crystal; space group; case; functional; remark; result; experiment
CuPdEuP₂; #119; -; DFT (r2SCAN); -; "product of resistivity and electron mean free path along the least favourable axis 19.5 ×10⁻¹⁶ Ω m²; transport spin polarization -25 %"; -
Ga₃PdY₃; #12; -; DFT (r2SCAN); -; "spectral width of the indefinite-permittivity range 0.00 eV; average interband contribution to Im(ε) in the 800–2500 nm range 36"; -
Mg₃Y; #221; -; DFT (r2SCAN); -; N(EF) 0.94 per eV per atom; -
Sc2CoNi3; R-3m; -; DFT (r2SCAN); -; "ħω_p (intraband, unscreened) 3.41 eV; smallest principal Drude plasma energy ħω_p 3.34 eV; lowest plasmon energy ħω_pl 9.90 eV; −Re(ε)/Im(ε) at a wavelength of 633 nm 0.38; solar absorptance of an opaque sample 36 %; VLT (10 nm film) 21 %"; -
In₂AuMg₆; #189; -; DFT (r2SCAN); metallic, and in good metals electrons carry most of the heat; "Pugh's ratio B/G 2.08; longitudinal sound velocity 4.11 km s⁻¹; transverse acoustic velocity 2.22 km s⁻¹; Debye sound velocity vD 2.48 km s⁻¹; characteristic Debye temperature Θ 266 K; amorphous limit of the lattice thermal conductivity 0.62 W/(m·K)"; -
TaSrSbO₆; #163; holes; r2SCAN with spin–orbit coupling; The holes are so heavy that they may hop rather than move in bands, which the calculation assumes; "thermoelectric power (TEP) at 900 K with doping of 1e+18 per cubic centimetre 882 uV/K; thermoelectric power (TEP) at 900 K with doping of 1e+19 per cubic centimetre 684 uV/K; thermoelectric power (TEP) at 900 K with doping of 1e+20 per cubic centimetre 485 uV/K; thermoelectric power (TEP) at 900 K with doping of 1e+21 per cubic centimetre 288 uV/K"; -
HoFeO3; Pnma; -; HSEsol; 4f levels left out; calculated Eg^dir 3.53 eV; band gap = 2.07 eV (orthorhombic GdFeO3-type perovskite, powder, 300 K, UV-Vis-NIR absorption)
MnSrBaO₄; #107; at 600 K; r2SCAN+U; -; "cubic force at classical thermal amplitudes (% of harmonic) 20; 4ph percentage of the scattering rate of heat-carrying modes 9; tunnelling contribution as a percentage of thermal conductivity 12"; -
K₂ZrB₂O₆; #166; Nb_Zr; r2SCAN with HSE06 band edges; -; "zero-phonon energy for hole capture at a centre of charge 0 3.22 eV; relaxation energy E_rel (hole capture, initial charge 0) 0.94 eV; mean phonon energy ħω for hole capture at q = 0 119 meV; HR factor S, lower limit (h⁺ capture, charge state 0) 7.9; Eem (radiative h⁺ capture, initial charge 0) 2.27 eV"; -
Au2Bi; Fd-3m; -; DFT (r2SCAN); metallic, and in good metals electrons carry most of the heat; "Wiedemann–Franz estimate of κe at T = 300 K 11 W/(m·K); Pugh's ratio B/G 4.83; longitudinal sound velocity 3.02 km s⁻¹; transverse acoustic velocity 1.22 km s⁻¹; Debye sound velocity vD 1.38 km s⁻¹; characteristic Debye temperature Θ 148 K; amorphous limit of the lattice thermal conductivity 0.39 W/(m·K)"; Debye temperature = 153 K (cubic Laves phase, single crystal, calorimetric, low-temperature heat capacity)
Ga₃Nb₂; #2; -; DFT (PBEsol); doubtful: it relaxed to a cell whose proportions differ from the given one's by over 8%; atomic volume 16.2 A^3/atom; -
Mn₅MgSe₆; #12; -; DFT (r2SCAN); -; second-order elastic constant C46 1.9 GPa; -
FrClF₄; #15; -; r2SCAN shifted to the HSE06 gap; -; "refractive index (589 nm, 9° from c) 1.51; b-axis refractive index at 589 nm 1.65; refractive index at 589 nm for light polarized almost perpendicular to the bc plane 1.74"; -
(101̄1)-oriented 4H hexagonal Ag surface; -; top layer half a plane of Ag, then Ag and Ag; DFT (r2SCAN); -; work function 4.30 eV; Ag (phase not stated): work function = 4.26 eV (relatively uncertain, photoemission)
Ni3TeO6; R3; -; r2SCAN+U and HSE06; signs depend on the cell's orientation; "piezoelectric constant d11 0.8 pC/N; piezoelectric constant d14 -1.1 pC/N; piezoelectric constant d15 2.9 pC/N; piezoelectric constant d22 0.3 pC/N; piezoelectric constant d31 0.1 pC/N; piezoelectric constant d33 0.8 pC/N"; -
MnIrCoSn; F-43m; -; PBEsol+DMFT; -; "maximum PM-phase persistent d-shell moment 3.767 μB; maximum instantaneous local moment of a d shell 3.892 μB"; -
Ba3In4Ge2; C2/m; -; DFT (r2SCAN); -; N(EF) 0.35 per eV per atom; -
C₁₀H₁₂N₂O₅; #4; -; r2SCAN+rVV10; -; calculated electronic band gap 4.11 eV; -
IrSF; P3m1; -; r2SCAN+rVV10; -; "second-order elastic constant C11 229 GPa; second-order elastic constant C12 67.8 GPa; second-order elastic constant C13 33.2 GPa; second-order elastic constant C33 44.5 GPa; second-order elastic constant C44 23.4 GPa; second-order elastic constant C14 -14.9 GPa"; -
Fm-3m NiO(100) on I-42m Cu2CdGeTe4(001); -; -; r2SCAN+rVV10; -; "work of separation 0.805 J/m^2; minimum distance across the interface d_min 1.99 Å; interface dipole (ID) -0.327 eV"; -
LaCoNi; P-6m2; -; DFT (r2SCAN); -; "absorptive part of the interband relative permittivity at 0.5 eV 51; absorptive part of the interband relative permittivity at 0.75 eV 56; absorptive part of the interband relative permittivity at 1 eV 47; absorptive part of the interband relative permittivity at 1.25 eV 40; absorptive part of the interband relative permittivity at 1.5 eV 33; absorptive part of the interband relative permittivity at 2 eV 28"; -
GaInSr₃Si₂; #44; -; DFT (r2SCAN); -; "shear modulus 32.7 GPa; modulus of elasticity in tension 78.9 GPa; Poisson's ratio 0.21; density 4.19 g/cm³; bulk modulus 44.3 GPa; universal anisotropy factor AU 0.16"; -
UBaNaN₃; #15; -; r2SCAN with spin–orbit coupling; -; "spin-splitting energy ΔE (VB) 0.00 meV; linear-in-k valence-band spin-splitting parameter 0.00 eV Å; SOC-induced conduction-band spin splitting 0.00 meV; spin-splitting parameter α of the conduction band 0.00 eV Å"; -
VMoSi; P-62m; (10-10) surface, 17.2 Å film; r2SCAN+SOC; -; work function 4.57 eV; -
Sn₄ZnMn; #140; tin-119 Mössbauer spectra; DFT (r2SCAN); -; "Sn IS vs. CaSnO₃ or SnO₂ 2.46 mm/s; Mössbauer quadrupole splitting of tin -0.73 mm/s; electric field gradient Vzz at Sn 7.97 ×10²¹ V/m²; EFG asymmetry parameter η at the Sn site 0.83"; -
Pd₄Sc₃Ge₂Si₂; #71; -; DFT (r2SCAN); -; "absorption cross section per particle volume (C_abs/V) for a small sphere immersed in water, 400 to 700 nm 13 μm²/μm³; absorption cross section per particle volume (C_abs/V) for a small sphere immersed in water, 700 to 1350 nm 4.5 μm²/μm³"; -
ZnGeF₆; #163; at 600 K; DFT (r2SCAN); -; "a-axis phonon thermal conductivity κph 2.3 W/(m·K); κph ∥ b 2.3 W/(m·K); κL along c 3.1 W/(m·K)"; -
amorphous Hf0.7Si0.3O1.71N0.19 on 4H-SiC; -; -; DFT (r2SCAN); a learned potential made the glass; "mass density of the insulator 6.615 g/cm³; ε∞ of the gate dielectric 3.489"; -
Li2PtH6; Fm-3m; -; DFT (r2SCAN); -; atomic volume 8.3 A^3/atom; -
WV₂O₈; #8; -; GW (G₀W₀@r2SCAN); -; "calculated Eg^dir 3.07 eV; Z factor at the valence band edge 0.71; quasiparticle weight at the conduction band minimum 0.74; calculated band gap including spin-orbit coupling 2.72 eV; calculated direct gap Eg,dir with spin-orbit coupling included 3.07 eV"; -
(0 1 0)-oriented CoFe₂Mn₃ surface; #35; 7.9 Å film; MACE-MPA-0 (machine-learned potential); -; E_surf 2.36 J/m^2; -
Ga₂SrB₂O₇; #63; holes; HSE06 with spin–orbit coupling; -; "peak relaxation-time-normalized power factor at 300 K 16 ×10¹⁰ W/(m K² s); peak relaxation-time-normalized power factor at 600 K 25 ×10¹⁰ W/(m K² s); peak relaxation-time-normalized power factor at 900 K 27 ×10¹⁰ W/(m K² s)"; -